First-principles data

crystal; space group; system; expt.; method; result
tetragonal Sr3O(CO4); I4/mcm; Cl(O) defect, 16l Wyckoff site, x = 0.12, y = 0.62, z = 0.33; -; r²SCAN with HSE06 band edges; "zero phonon line (hole capture at charge 0) 4.42 eV; relaxation energy (hole capture at charge 0) 2.08 eV; mean phonon energy (hole capture at charge 0) 94 meV; lower bound on the Huang Rhys factor (hole capture at charge 0) 22.0; classical barrier to nonradiative capture (hole capture at charge 0) 0.66 eV; emission peak if radiative (hole capture at charge 0) 2.34 eV"
orthorhombic YAlTiO5; Pbam; -; -; DFT (r2SCAN); "hole mass (along b) 5.0 m_e; hole mass (along c) 7.5 m_e; hole mass (along a) 29 m_e"
triclinic KGaSnSeS3; P1; -; -; HSEsol; lowest optical phonon at the zone centre (negative if imaginary) 59.65 cm⁻¹
Cu(001)/Y2SiO5(−111) (X2 oxyorthosilicate type) interface; -; -; -; r²SCAN+rVV10; spacing 1.99 Å
monoclinic Li6SeBr2Cl2; C2/m; -; -; r²SCAN shifted to the HSE06 gap; "refractive index at 589 nm (along b) 1.71; refractive index at 589 nm (at 3° from a) 1.71; refractive index at 589 nm (nearly perpendicular to the ab plane) 1.72"
YC; P63/mmc; -; -; optB88-vdW; volume 16.6 Å³ per atom
Tb2Mg; I4/mmm; -; -; DFT (r2SCAN); "mean Bader charge (Tb) 0.32 e; mean Bader charge (Mg) -0.56 e"
hexagonal SnH6C2P2O6; P63; -; -; r²SCAN+rVV10; "density 2.44 g/cm³; energy above competing phases -6 meV/atom; cohesive energy 4.63 eV/atom"
rhombohedral Ba2Si(BF4)2F6; R3; -; -; DFT (r2SCAN); calculated band gap 8.54 eV
monoclinic BaMo2(P2O7)2; C2/c; -; -; hybrid DFT (HSE06); calculated least direct gap 3.90 eV
tetragonal Al3N2P; I-4m2; -; -; N12; lowest optical phonon at the zone centre (negative if imaginary) 163.6 cm⁻¹
orthorhombic MgMnO4; C2221; -; -; DFT (r2SCAN); "Curie temperature 214 K; mean field temperature 281 K; Curie Weiss temperature 281 K; magnon bandwidth 235 meV"
monoclinic TaNbCo2; P21/m; -; -; DFT (r2SCAN); "states at Fermi level with spin-orbit coupling 0.41 per eV per atom; cohesive energy with spin-orbit coupling 5.89 eV/atom"
rhombohedral InGaY2N4; R3m; +3.6% strain along the [11-20] axis, no transverse cell relaxation; -; DFT (r2SCAN); lowest optical phonon at the zone centre (negative if imaginary) 52.52 cm⁻¹
RuPS; P21/c; -; -; DFT (r2SCAN); "electron density of states mass 2.4 m_e; effective density of conduction states at 300 K 9.3e+19 per cm³; distance to the next conduction band 0.00 eV; hole mass 0.83 m_e; hole density of states mass 1.3 m_e; effective density of valence states at 300 K 3.7e+19 per cm³"
B1 yttrium(III) nitride; -; -; volume = 14.65 Å³/atom (diffraction); r²SCAN, at 300 K with vibrations; volume at 300 K with vibrations by r2SCAN 14.82 Å³ per atom